DFT results

[r2SCAN] Sc9Te2 [Cmc2_1, #36]: bulk modulus K = 65 GPa
[r2SCAN+rVV10] C6H14Cl2MnN2O4 [P2_1, #4]: second-order elastic constant C11 = 33.4 GPa, second-order elastic constant C12 = 12.1 GPa, second-order elastic constant C13 = 16.0 GPa, second-order elastic constant C22 = 23.3 GPa, second-order elastic constant C23 = 11.3 GPa, second-order elastic constant C33 = 22.5 GPa
[HSE06] diamond-cubic Ge [Fd-3m], In on Ge's site next to Sn on Ge's site: net magnetic moment of the defect with charge -1 = 0 μB
[r2SCAN+rVV10 with HSE06 band edges] W(110) in contact with LaGaO3(120) (orthorhombic perovskite structure) (remark: the interface didn't stay intact): barrier height ΦBn = 1.83 eV
[r2SCAN+U] SrCaFe4O7 [Cc, #9]: crystallographic density Dx = 4.36 g/cc, ΔE vs. competing phases = 34 meV per atom
[r2SCAN] CaMgFeTe3 [P2_1/m, #11]: formation energy from the elements = -0.97 eV/atom
[LDA] chalcopyrite copper gallium telluride [I-42d, #122], -1.5% uniaxial strain along [100]: directionally averaged hole effective mass (harmonic mean) = 0.094 m_e, strain energy per atom = 0.914 meV per atom, uniaxial stress σ (positive in tension) = -0.740 GPa [expt.: CuGaTe2 (I-42d): hole mass = 0.65 m_e (powder, doped, 300 K, density-of-states mass from measured Seebeck and Hall data)]
[r2SCAN] C14H18Br2At2N2 [P-1, #2]: lattice parameter along the a axis = 7.727 Å, b = 8.402 Å, c-axis lattice parameter = 8.779 Å, crystallographic density Dx = 2.607 g/cc, mean nearest-neighbour distance = 1.298 Å, shortest C–X distance (X in the first shell) = 1.082 Å
[HSE06] MgTa2N4 [Cmcm, #63], carbon dopant on a nitrogen site (next to 2 Mg and 2 Ta), 1 in 24: theoretical max. energy gap near EF = 1.127 eV, theoretical gap between the highest occupied and lowest unoccupied levels = 1.127 eV, total spin moment per cell = 1 μB, maximum site-projected spin moment = 0.466 μB
[r2SCAN] Sr2PtRhO6 [C2/m, #12]: volume per atom = 12.3 A^3/atom
[r2SCAN] SrBiO2Br [Cmcm, #63], (130) surface plane, top layer BiO2Br, then Sr: mean tensile surface stress (τ11 + τ22)/2 = 0.4 N/m
[r2SCAN] NaBiS2 (sodium bismuth sulfide) [R-3m, #166]: m*_DOS (electrons) = 0.47 m_e, effective density of states in the conduction band at 300 K = 8.2e+18 per cm³, energy offset of the second conduction band from the first = 1.28 eV, effective mass (holes) = 1.2 m_e, hole density-of-states effective mass = 7.3 m_e, valence band effective density of states Nv at 300 K = 4.9e+20 per cm³
[r2SCAN] YRu2Al10 [Cmcm, #63]: second-order elastic constant C11 = 234 GPa, second-order elastic constant C12 = 60.8 GPa, second-order elastic constant C13 = 68.8 GPa, second-order elastic constant C22 = 269 GPa, second-order elastic constant C23 = 61.4 GPa, second-order elastic constant C33 = 230 GPa
[r2SCAN] Fe2Ni5Pd5 [C2/m, #12]: 3d-projected local density of states at the Fermi level per eV per iron atom = 0.37, 3d-projected local density of states at the Fermi level per eV per nickel atom = 0.78, 4d-projected local density of states at the Fermi level per eV per palladium atom = 0.37
[r2SCAN+rVV10] Sr2MgAs2 [Cmc2_1, #36], at 600 K: frequency at which the normalised accumulated lattice thermal conductivity for 100 nm crystallites reaches 50% = 52 cm⁻¹, frequency at which the normalised accumulated lattice thermal conductivity for 100 nm crystallites reaches 90% = 114 cm⁻¹
[r2SCAN] Sc2GaSn [P2_1/m, #11]: spectral reflectance R(λ) at 450 nm = 42 %, spectral reflectance R(λ) at 550 nm = 45 %, spectral reflectance R(λ) at 633 nm = 47 %, spectral reflectance R(λ) at 650 nm = 47 %